First-principles data

r2SCAN+rVV10 run on I4/mcm AgAuF4(110) on P4mm BaTiO3(110) finished: work of separation = 0.862 J/m², shortest distance across = 2.10 Å, interface dipole = -0.796 eV
r²SCAN run on ordered inverse spinel dimagnesium titanate, absolute temperature 300 K finished: lattice thermal conductivity = 13 W/(m K), isotopically pure lattice thermal conductivity = 13 W/(m K), lattice thermal conductivity in 100 nm grains = 6.5 W/(m K), lattice thermal diffusivity = 4.5 mm²/s, isochoric heat capacity = 2.82 MJ/(m³ K), heat capacity weighted anharmonic linewidth percent of frequency = 1.7
r2SCAN+rVV10 run on Si-N glass (15 at.% N, balance Si, ρ = 2.402 g/cm³) (remark: a learned potential made the glass) finished: Young's modulus = 131 GPa, mean bond length = 2.225 Å, formation energy = -0.0247 eV/atom, pressure = -1.0 GPa
r2SCAN+SOC run on Ir5Pt in Cmmm, (010) surface, 5.8 Å film finished: computed band gap = 0.0 eV
r2SCAN + SOC run on KAu(SO4)2 in C2/c, electrons as charge carriers (remark: The electrons are so heavy that they may hop rather than move in bands, which the calculation assumes) finished: Seebeck coefficient at 600 K (doping 1e+18 per cm³) = -797 μV/K, Seebeck coefficient at 600 K (doping 1e+19 per cm³) = -598 μV/K, Seebeck coefficient at 600 K (doping 1e+20 per cm³) = -399 μV/K, Seebeck coefficient at 600 K (doping 1e+21 per cm³) = -195 μV/K
r2SCAN+rVV10 with HSE06 band edges run on ordered GeTe0.75Se0.25 in R3m, Tb-for-Ge substitution, site multiplicity 9, Wyckoff letter b, coordinates 0.16, 0.84, 0.33 (remark: 4f levels left out) finished: transition level above valence band (+1/0) = 0.48 eV, transition level below conduction band (+1/0) = 0.00 eV
EAM (force field) run on Co5Ni2 in C2/m finished: lowest optical phonon at the zone centre (negative if imaginary) = 138.8 cm⁻¹
r2SCAN+U+rVV10 run on KFe2PdBr8 in Cm finished: computed least direct gap = 0.78 eV
r2SCAN+rVV10 run on Sr2CaAsCl3 in P4/mmm finished: energy above hull = 36 meV/atom, cohesive energy = 4.23 eV/atom, density = 3.12 g/cm³
r2SCAN+rVV10 run on RbLi2NbS4 in I-42m finished: field gradient Vzz (Rb) = -0.116 ×10²¹ V/m², field gradient's asymmetry (Rb) = 0.00, quadrupole coupling size (Rb) = 0.373 MHz, highest NQR line (Rb) = 0.187 MHz, field gradient Vzz (Li) = 0.154 ×10²¹ V/m², field gradient's asymmetry (Li) = 0.00
r²SCAN run on VCo2Ni8 in C2/m finished: magnetisation = 0.70 T, spin polarisation at Fermi level = -47 %
r²SCAN run on olivine-type NaLuSiO4 finished: nearest neighbours (Si–O) = 1.61 Å, nearest neighbours (Lu–O) = 2.16 Å, nearest neighbours (Na–O) = 2.36 Å
r²SCAN run on HfNiZn2 in Cmcm finished: elastic constant (C44) = 69.0 GPa, elastic constant (C55) = 106 GPa, elastic constant (C66) = 39.6 GPa
r²SCAN run on Au3P11 in Cm (remark: signs depend on the cell's orientation) finished: Pockels coefficient (r53) = 0.13 pm/V, Pockels coefficient (r21) = 0.08 pm/V, Pockels coefficient (r51) = 0.07 pm/V, Pockels coefficient (r31) = -0.05 pm/V
DD-RSH-CAM run on CuInZrSe3 in Cmcm, Mg-on-Cu substitution (Mg_Cu) finished: transition level above valence band (+1/0) = 0.70 eV, transition level below conduction band (+1/0) = 0.00 eV
GGA-PBEsol run on VCo4Ga3 in Cmcm, at a pressure of 5 GPa finished: volume = 11 Å³/atom
r²SCAN run on SrIrP in P213 finished: bulk modulus = 108 GPa
BEEF-vdW run on K2SnHfSe4 in Imma (remark: doubtful: it includes the strain energy of another functional's geometry) finished: formation energy = -1.1 eV/atom
HSE run on Y3C(11-20) in R-3m, 7.1 Å slab (remark: doubtful: it includes the strain energy of another functional's geometry) finished: surface energy = 1.1 J/m2
r²SCAN run on CaMg2MoN4 in Pmn2_1 finished: energy above hull = 1 meV/atom, cohesive energy = 4.86 eV/atom, density = 3.58 g/cm³
r2SCAN+rVV10 run on Rb3NaCu2P2 in Pm finished: electron mass (along b) = 0.23 m_e, electron mass (at 3° from [10−1]) = 0.71 m_e, electron mass (along [101]) = 1.1 m_e
r²SCAN run on DyCuPb in P6_3mc finished: bulk modulus = 79 GPa
r²SCAN run on Ba4Se3Te in Pmmm finished: hole mass (harmonic mean over directions) = 0.516 m_e
CAM-B3LYP run on Mg2STe in P3m1, under biaxial strain of +2.25% in the (0001) plane, other dimensions fixed finished: computed smallest direct gap = 5.032 eV, energy relative to the unstrained cell = 9.049 meV/atom, mean in-plane stress, positive in tension = 2.229 GPa
r2SCAN+rVV10 run on CsAcSeS in R3m finished: distance to the next valence band = 0.00 eV
rVV10 run on zinc-blende gallium(III) antimonide in F-43m finished: lattice constant a = 6.249 Å [lab value: a = 6.096 Å (zincblende, 300 K)]
r2SCAN shifted to the HSE06 gap run on Rb2LiAgF6 in Fm-3m finished: refractive index at long wavelengths = 1.70, electronic permittivity = 2.88, refractive index at 589 nm = 1.78, Abbe number = 8.1, onset of direct absorption at 1 per μm = 2.84 eV, computed onset above band gap = 0.17 eV
r2SCAN+rVV10 with HSE06 band edges run on KI (110) [Fm-3m] deposited on Lu2O3 (110) [Ia-3] finished: valence offset (film less substrate) = 0.0843 eV, conduction offset (film less substrate) = -0.921 eV
MS2 run on AgAlS2 (silver thioaluminate) in P3m1 finished: computed band gap = 2.2 eV [lab value: AgAlS2 (I-42d): band gap = 3.13 eV (single crystal, room-temperature gap)]
r2SCAN and r2SCAN+rVV10 run on CuAu-ordered InAlAs2 in P-4m2 (remark: signs depend on the cell's orientation) finished: electrons' part of the Pockels coefficient (r51) = 2.30 pm/V, electrons' part of the Pockels coefficient (r13) = 2.31 pm/V
r²SCAN run on Y3Mg3PdCuZn in P-6 finished: electron phonon coupling lambda = 0.44, three lowest branches share of lambda = 28 %, superconducting temperature = 0.45 K, superconducting temperature anisotropic = 0.48 K, superconducting temperature by McMillan's formula = 0.53 K, superconducting temperature by Allen and Dynes formula = 0.54 K
r2SCAN+U run on VO2 (vanadium(IV) oxide) in Pbca finished: formation energy = -2.5 eV/atom [lab value: V2O4 (P21/c): formation enthalpy = -344 kcal/mol, or -2.49 eV/atom (298 K)]